Calculated properties

Task: estimate the r2SCAN+rVV10 result for GdAg3Te3 (R-3, no. 148).
Answer: ⟨q_Bader⟩(Ag) 0.14 e, ⟨q_Bader⟩(Gd) 1.72 e and ⟨q_Bader⟩(Te) -0.72 e

Q: What does r2SCAN meta-GGA give for TbOsGa3 (Pm-3m, no. 221)?
A: The spectral reflectance R(λ) at 450 nm is 53 %, the spectral reflectance R(λ) at 550 nm is 49 %, the spectral reflectance R(λ) at 633 nm is 51 % and the spectral reflectance R(λ) at 650 nm is 51 %.

Task: estimate the r2SCAN meta-GGA result for a neutral silicon vacancy (V_{Si}) in W5Si3-type Cr5Si3 (site 4a at 0 0 0.25, Si-rich).
Answer: defect formation energy 1.0 eV

Q: What does r2SCAN meta-GGA give for HfNb3Mo2 (P4/mmm, no. 123)?
A: The enthalpy of formation is -0.1 eV per atom.

Task: estimate the r2SCAN meta-GGA result for Ba2Pd4Ge3Sb (P-4m2).
Answer: 5p orbital population per Ba atom (occupied states) 6.0, occupied Ba 5p band center relative to the Fermi level -13.36 eV, 4d orbital population per Pd atom (occupied states) 9.3, occupied Pd 4d band center relative to the Fermi level -3.28 eV, 4s orbital population per Ge atom (occupied states) 1.6 and occupied Ge 4s band center relative to the Fermi level -8.44 eV

Task: estimate the HSE06 hybrid DFT result for O 1s core electrons in SrRu2O6 (P-31m, no. 162).
Answer: binding energy relative to the valence band maximum 527.05 eV

Task: estimate the WC result for NbAu2 (P6/mmm, no. 191) (+2% biaxial strain in the (0001) plane).
Answer: electronic DOS in a window of about ±0.2 eV centered on the Fermi energy 0.331 states/eV per atom

Task: estimate the r2SCAN+rVV10 with HSE06 band edges result for cubic MgTe2(100) on top of marcasite-type OsSb2(101).
Answer: VBO (film − the substrate) -0.49 eV and CBO (film − the substrate) 0.37 eV

Q: What does r2SCAN meta-GGA give for sodium monophosphide (P212121, no. 19)?
A: The atomic volume is 21 Å3/atom.
Measurements on it find a volume of 21.60 Å³/atom (diffraction).

Task: estimate the r2SCAN with HSE06 band edges result for an oxygen vacancy (V_{O}) in PtIn6Ge2O9 (Fm-3m, no. 225) (site 4b at 0.5 0.5 0.5) (remark: further charges may be stable).
Answer: unpaired-electron count n_unp at a net charge of +2 0.00, unpaired-electron count n_unp at a net charge of +1 1 and unpaired-electron count n_unp at a net charge of 0 0.00

Task: estimate the r2SCAN + SOC result for Li3BaSr2BiSb2 (Amm2).
Answer: spin-splitting energy ΔE (VB) 0.00 meV, spin-splitting coefficient αVB 0.08 eV Å and magnitude of the conduction-band spin splitting 0.00 meV

Task: estimate the r2SCAN+rVV10 result for C12H14AgN3O3S (Pc, no. 7).
Answer: elastic constant C44 8.9 GPa, elastic constant C55 22.1 GPa, elastic constant C66 7.4 GPa, elastic constant C15 16.9 GPa, elastic constant C25 2.6 GPa and elastic constant C35 14.5 GPa

Q: What does r2SCAN meta-GGA give for CaSc3Al8 (P3m1, no. 156)?
A: The PDOS(EF) of calcium 3d orbitals per eV per atom of Ca is 0.54, the PDOS(EF) of scandium 3d orbitals per eV per atom of Sc is 1.24 and the PDOS(EF) of aluminum 3p orbitals per eV per atom of Al is 0.31.

Task: estimate the r2SCAN shifted to the HSE06 gap result for sodium thiocyanate (Pnma, no. 62).
Answer: threshold energy for direct absorption of 1 per micrometer 5.68 eV, computed onset energy in excess of the band gap Eg 0.33 eV, threshold energy for direct absorption of 10 per micrometer 6.04 eV, direct absorption coefficient at 589 nm 0.00 per μm and ideal solar conversion efficiency of a 0.5 micron thick PV cell without phonon-assisted absorption 0.0 %

Task: estimate the r2SCAN+rVV10 result for Mg3(PO4)2·8H2O (C2/m).
Answer: shear modulus 33.4 GPa, elastic modulus 82.4 GPa, Poisson's ratio 0.24, volumetric mass density 2.33 g/cm^3, bulk modulus of elasticity 47.2 GPa and AU 0.97
Experimentally, Mg3(PO4)2·8H2O (C2/m) has a density of 2.195 g/cm³ (bobierrite).

Task: estimate the r2SCAN meta-GGA result for Sr5Ir6O18 (Im-3, no. 204).
Answer: dNN(Ir–O) 1.96 Å and dNN(Sr–O) 2.48 Å

Q: What does r2SCAN+U give for K2FeCl5·H2O (Pnma)?
A: The energy offset ΔE to the next same-spin valence band is 0.00 eV.

Q: What does GGA-PBEsol give for ordered In0.2Ga0.2Al0.6Sb (R3m, no. 160)?
A: The stiffness matrix element C44 is 24.28 GPa, the Poisson's ratio νH in the Hill approximation is 0.271, the empirically predicted hardness HV is 4.145 GPa, the polycrystalline longitudinal elastic wave velocity vl is 4.255 km s⁻¹, the transverse elastic wave velocity in the polycrystal is 2.385 km s⁻¹ and the elastic Debye temperature θD is 254.1 K.

Task: estimate the r2SCAN+rVV10 result for a lead-on-gallium substitution (Pb_{Ga}) in YPt4GaAl2 (R-3m, no. 166) (1 in 4).
Answer: electronic DOS in a window of about ±0.4 eV centered on the Fermi energy 0.246 states/eV per atom

Task: estimate the LAK result for ordered Al0.5In0.5Te (I222, no. 23) (remark: doubtful: it includes the strain energy of another functional's geometry).
Answer: enthalpy of formation -0.2 eV per atom

Task: estimate the GGA-PBEsol result for a cadmium-on-manganese substitution (Cd_{Mn}) in AlB2-type manganese diboride (P6/mmm, no. 191) (1 in 8).
Answer: electronic DOS in a window of about ±0.4 eV centered on the Fermi energy 0.345 states/eV per atom, spin polarization near EF 16.15 %, net spin magnetic moment per cell 3.205 μ_B and highest spin moment of any atom 2.366 μ_B

Task: estimate the r2SCAN meta-GGA result for CaPd(CO3)2 (R-3, no. 148) (at 300 K).
Answer: size of cubic forces relative to harmonic forces in per cent for classical thermal motion 14, 100 × τ_4ph⁻¹/τ_total⁻¹ for heat-carrying modes 15 and percentage of κ_lat carried by phonon coherences 5

Task: estimate the r2SCAN+U result for orthorhombic bilayer lanthanum nickelate (Cmcm, no. 63).
Answer: PDOS(EF) of lanthanum 5d orbitals per eV per atom of La 0.009, PDOS(EF) of lanthanum 4f orbitals per eV per atom of La 0.006, PDOS(EF) of nickel 3d orbitals per eV per atom of Ni 0.21 and PDOS(EF) of oxygen 2p orbitals per eV per atom of O 0.14

Q: What does GW (G0W0@PBEsol) give for hexagonal gallium nitride (-1.2% uniaxial strain along [11-20])?
A: The computed bandgap energy is 3.1 eV.
In experiments on unstrained GaN (P63mc), the band gap is 3.39 eV (300 K).